First-principles data

At the hybrid DFT (HSE06) level, Ti₂GeO₆ in C2 shows a calculated minimum direct band gap of 4.83 eV and a density ρ of 4.43 g/cm^3. According to hybrid DFT (HSE06), RbMgP in P6₃/mmc has a calculated minimum direct band gap of 1.61 eV. At the hybrid DFT (HSE06) level, K₂HgSnTe₄ in I-42m shows a calculated minimum direct band gap of 1.36 eV. According to hybrid DFT (HSE06), HfGeTe₄ in Cmc2₁ has a calculated minimum direct band gap of 0.87 eV. According to hybrid DFT (HSE06), CsNaRe₂O₈ in P-3m1 has a calculated minimum direct band gap of 6.05 eV. According to hybrid DFT (HSE06), TcO₃F in Cmc2₁ has a calculated minimum direct band gap of 4.46 eV. According to hybrid DFT (HSE06), RhTaO4 in I41md has a calculated minimum direct band gap of 2.77 eV. At the hybrid DFT (HSE06) level, Sc₂SnF₈ in Cmc2₁ shows a calculated minimum direct band gap of 4.31 eV. According to hybrid DFT (HSE06), NiP₂ in Pnma has a calculated minimum direct band gap of 0.88 eV. In experiments on NiP2 (C2/c), the optical gap is 0.73 eV (298 K). According to hybrid DFT (HSE06), BaMnFeOSe₂ in P2₁/m has a calculated minimum direct band gap of 3.08 eV. According to hybrid DFT (HSE06), LiGe2SbO6 in C2/c has a calculated minimum direct band gap of 4.13 eV. According to hybrid DFT (HSE06), NaCuPdO₂ in Imma has a calculated minimum direct band gap of 2.70 eV. According to HSE06+D3, cubic BaZrO₃ has a calculated minimum direct band gap of 5.02 eV, a density ρ of 6.38 g/cm^3 and an energy relative to the most stable decomposition products of -53 meV/atom. Measurements on it find a smallest direct gap of 4.86 eV (cubic perovskite, UV-visible transmittance) and a density of 6.26 g/cm³ (cubic, theoretical density). At the hybrid DFT (HSE06) level, dolomite CaMg(CO3)2 in R-3 shows a calculated minimum direct band gap of 7.68 eV. According to hybrid DFT (HSE06), Na₅MgGeSb in P-6m2 has a calculated minimum direct band gap of 0.19 eV. At the r²SCAN+rVV10 level, GdZnI5 in Cc shows a calculated minimum direct band gap of 2.41 eV. At the hybrid DFT (HSE06) level, Rb₂Ni₃Te₄ in Fmmm shows a calculated minimum direct band gap of 1.52 eV. According to hybrid DFT (HSE06), LuIrSe₃ in Pnma has a calculated minimum direct band gap of 1.06 eV. According to hybrid DFT (HSE06), scheelite-type PbMoO₄ has a calculated minimum direct band gap of 3.89 eV. According to hybrid DFT (HSE06), InGaS3 in Cc has a calculated minimum direct band gap of 3.12 eV. In the lab, InGaS3 (P61) shows a band gap of 2.73 eV (imaging spectroscopic ellipsometry). According to hybrid DFT (HSE06), Y₃AuO₆ in P-1 has a calculated minimum direct band gap of 3.66 eV. At the hybrid DFT (HSE06) level, LuOF in P4/nmm shows a calculated minimum direct band gap of 6.40 eV. According to hybrid DFT (HSE06), Y₃RhTe₄ in Amm2 has a calculated minimum direct band gap of 0.78 eV. According to DFT (PBE), Y₂Ge₂O₇ in C2/m has a calculated minimum direct band gap of 3.93 eV.